First-principles data

PET-OMAD-S (machine-learned potential) run on half-Heusler yttrium platinum antimonide (YPtSb) finished: mean linear thermal expansion coefficient at 300 K = 9.222 10⁻⁶/K, mean Grüneisen parameter at 300 K = 1.704, heat capacity at constant pressure at 300 K = 73.17 J/(mol K), entropy at 298.15 K = 116.40 J/(mol K)
DFT (PBEsol) run on alpha-titanium (Ti) finished: lowest optical phonon at the zone centre (negative if imaginary) = 127.7 cm⁻¹, mean linear thermal expansion coefficient at 300 K = 7.257 10⁻⁶/K, mean Grüneisen parameter at 300 K = 1.087, heat capacity at constant pressure at 300 K = 24.31 J/(mol K), entropy at 298.15 K = 31.73 J/(mol K) [experimental value: linear thermal expansion coefficient 8.35 10⁻⁶/K (293 to 373 K), Grüneisen parameter 1.18, heat capacity 25.2 J/(mol K) (α (hcp), 298 K), standard entropy 30.37 J/(mol K) (α, 298 K)]
PET-OMat, harmonic (on a structure that the potential relaxed and DFT didn't) run on BeMnAl2O6 (No. 4) finished: ratio of the lowest phonon gap's upper edge to its lower (1 if there is no gap) by a learned potential = 1.06, zero-point energy by a learned potential = 89.7 meV per atom, vibrational entropy at 298 K by a learned potential = 113 J/(mol K), harmonic heat capacity at 298 K by a learned potential = 162 J/(mol K)
DFT (PBEsol) run on ZrCu2Zn (No. 225) finished: lowest optical phonon at the zone centre (negative if imaginary) = 136.9 cm⁻¹, mean linear thermal expansion coefficient at 300 K = 12.68 10⁻⁶/K, mean Grüneisen parameter at 300 K = 1.901, heat capacity at constant pressure at 300 K = 98.16 J/(mol K), entropy at 298.15 K = 143.72 J/(mol K)
PET-OMAD-S (machine-learned potential) run on hcp Ru (P63/mmc), at 3 GPa finished: lowest optical phonon at the zone centre (negative if imaginary) = 210.0 cm⁻¹, mean linear thermal expansion coefficient at 300 K = 5.626 10⁻⁶/K, thermal expansion coefficient across the c axis at 300 K = 3.962 10⁻⁶/K, thermal expansion coefficient along the c axis at 300 K = 8.954 10⁻⁶/K, mean Grüneisen parameter at 300 K = 1.978, heat capacity at constant pressure at 300 K = 23.11 J/(mol K) [experimental value: Ru (hcp, P63/mmc) at ambient pressure: linear thermal expansion coefficient 6.4 10⁻⁶/K, linear thermal expansion coefficient 6.7 10⁻⁶/K (in the basal plane, 300 K), heat capacity 24.06 J/(mol K) (298 K); Ru (hexagonal, P63/mmc) at ambient pressure: linear thermal expansion coefficient 8.8 10⁻⁶/K (along c, 323 K)]
PBEsol+DMFT at 600 K with a fixed double counting run on NaNi2Se2 (No. 139), double counting: fixed, kelvin: 600 finished: magnetic ions' share of the states at the poorer edge of the gap by DMFT, taken as 0 if there is no gap or a wide band sets it = 0.0 %, electronic heat capacity coefficient by DMFT = 22.5 mJ/(mol K²)
PET-OMAD-S (machine-learned potential) run on M'-type yttrium orthotantalate (YTaO4) finished: lowest optical phonon at the zone centre (negative if imaginary) = 119.2 cm⁻¹, mean linear thermal expansion coefficient at 300 K = 8.136 10⁻⁶/K, mean Grüneisen parameter at 300 K = 1.331, heat capacity at constant pressure at 300 K = 115.68 J/(mol K), entropy at 298.15 K = 115.74 J/(mol K) [experimental value: standard entropy 115.6 J/(mol K) (M' monoclinic, powder, 298 K, cryogenic heat capacity measurements); YTaO4 (C2/c): linear thermal expansion coefficient 10 10⁻⁶/K (polycrystal, 298 to 1673 K, push-rod dilatometry)]
a learned potential, quasi-harmonic to first order, at constant pressure, on a structure that the potential relaxed and DFT didn't run on HgSc2Se4 (No. 227) finished: heat capacity at constant pressure at 300 K by a learned potential = 166.6 J/(mol K)
a learned potential, harmonic, on a structure that the potential relaxed and DFT didn't run on LaLuIClO6 (P21/m), element: I finished: ratio of the lowest phonon gap's upper edge to its lower (1 if there is no gap) by a learned potential = 1.04, zero-point energy by a learned potential = 65.0 meV per atom, vibrational entropy at 298 K by a learned potential = 220 J/(mol K), mean frequency of I's vibrations by a learned potential = 294 cm⁻¹
DFT (PBEsol) run on luzonite AlGa3As4 (No. 215) finished: mean linear thermal expansion coefficient at 300 K = 5.488 10⁻⁶/K, mean Grüneisen parameter at 300 K = 0.690, heat capacity at constant pressure at 300 K = 184.24 J/(mol K), entropy at 298.15 K = 253.68 J/(mol K)
PET-OMAD-S (machine-learned potential) run on Zr2ScB6 (No. 166) finished: mean linear thermal expansion coefficient at 300 K = 5.445 10⁻⁶/K, mean Grüneisen parameter at 300 K = 1.262, heat capacity at constant pressure at 300 K = 148.68 J/(mol K), entropy at 298.15 K = 108.90 J/(mol K)
DFT (PBEsol) run on CaCd2Sb2 (P-3m1) finished: lowest optical phonon at the zone centre (negative if imaginary) = 43.75 cm⁻¹, mean linear thermal expansion coefficient at 300 K = 15.78 10⁻⁶/K, thermal expansion coefficient across the c axis at 300 K = 13.05 10⁻⁶/K, thermal expansion coefficient along the c axis at 300 K = 21.24 10⁻⁶/K, mean Grüneisen parameter at 300 K = 1.464, heat capacity at constant pressure at 300 K = 124.20 J/(mol K)